compound  space group  case  method  remark  valence band maximum below the vacuum level [eV]  expt.
Hf2ZrSiC4 (11-20) surface  P3m1  7.0 Å thick layer  GGA-PBEsol  -  3.74  -
ZnGaNO (010) surface  Pmc2_1  11.2 Å thick layer  LAK  -  5.95  -
bismuth indate (001) surface  Pnma  terminated by 2 O, with O beneath, from the bulk band edges  r²SCAN  -  5.79  -
Ag2ZnSiO4 (110) surface  I-4  terminated by half a layer of AgZn, with O beneath, from the bulk band edges  HSE  -  6.64  -
HZO (001) surface  P-4m2  O-terminated, with Hf beneath, from the bulk band edges  r²SCAN  -  8.33  -
pyrochlore scandium disilicate (110) surface  Fd-3m  terminated by half a layer of ScSi, with 2 O beneath, from the bulk band edges  r²SCAN  -  6.79  -
tetragonal SZO (001) surface  -  ZrO2-terminated, with SrO beneath, from the bulk band edges  HSE  -  6.11  -
ZnBe2Se3 (010) surface  Imm2  -  r²SCAN  -  6.16  -
BaPdTe  -  (110) film, about 11 Å thick (on the ordered crystal's own axes), with Ca for the outermost Ba  HSE  -  4.38  -
InGeTe3  P-31m  two-dimensional crystal, 1L nanosheet  SG4  -  5.15  -
MnIn2Zr2S6 (001) surface  C2/m  terminated by half a layer of In, with 3 S beneath, from the bulk band edges  r²SCAN  -  4.36  -
MgZn4O5 (11-20) surface  P3m1  MgZn4O5-terminated, with MgZn4O5 beneath, from the bulk band edges  HSE  -  6.72  -
La2ScAlS6 (001) surface  P2_1/c  terminated by half a layer of La2S2, with 2 S, ScAl, 2 S and La2S2 beneath, from the bulk band edges  HSE  -  5.43  -
FrScO2 (001) surface  P4/nmm  -  r2SCAN+rVV10  -  3.05  -
Sr2Ca2As2O (110) surface  I4/mmm  terminated by half a layer of Ca, with Sr2As2O beneath, from the bulk band edges  HSE  -  2.66  -
Pt3NiO8  R-3m  sheet, 1 layer  GGA-PBEsol  -  7.21  -
La2MgTe4 (110) surface  I-42d  terminated by half a layer of Mg, with LaTe beneath, from the bulk band edges  r2SCAN+rVV10  -  4.64  -
ErVO4  I41/a  (001) surface  r²SCAN  4f levels left out  7.67  -
Sc2Ga3AlN6 (010) surface  Cmmm  6.4 Å thick layer  r²SCAN  -  3.77  -
Ba2ZrS4  I4/mmm  (001) surface  r2SCAN+rVV10  -  4.78  -
6H-BTO (10-14) surface  -  -  r²SCAN  -  5.44  -
K2BC3N3 (010) surface  Fdd2  10.0 Å thick layer  HSE  -  4.13  -
trigonal yttrium oxysulphide (0001) surface  -  O-terminated, with Y beneath, from the bulk band edges  r²SCAN  -  5.53  -
hafnium silicate (101) surface  I4_1/amd  Hf-terminated, with 2 O beneath, from the bulk band edges  HSE  -  7.21  -
germanium monosulfide  P3m1  two-dimensional crystal, layer count 2  LDA  doubtful  6.24  GeS (orthorhombic (GeS-type, Pnma)): surface ionisation energy 5.7 eV (photoemission)
Mg3ZnO4  Pm-3m  (310) surface, ending in half a plane of Mg2O2 over MgZnO2, from the bulk band edges  r²SCAN  -  4.55  -
AgMg2InSe4 (001) surface  Cm  Ag-terminated, with Se beneath, from the bulk band edges  HSE  -  5.06  -
huntite-type terbium iron borate (11-23) surface  -  terminated by half a layer of O, with half a layer of Fe, B, 2 O, 2 O (out of 3 O), half a layer of B, Fe, 2 O, 2 O, B (out of BO) and 2 Fe beneath, from the bulk band edges  r2SCAN+U  4f levels left out  7.23  -
Sb2SSe2  -  two-dimensional crystal, bilayer, 180° twist, Se on top of S  r2SCAN+D4  -  5.35  -
BeSe  P42/mnm  (100) surface, ending in Be over Se, from the bulk band edges  HSE  -  6.52  -
CaGaO(BO3)  Ccc2  (010)-oriented surface  r²SCAN  -  6.42  -
Cu5O4(PO4)2  P-1  (120) surface, ending in half a plane of O over O, half a plane of O and CuO2P, from the bulk band edges  r²SCAN  -  7.49  -